Reported measurements

## Ti2Ga (P63/mmc, 6 atoms per cell, diffraction)
Measured results
cell volume V: 96.88 Å³, or 16.15 Å³ per atom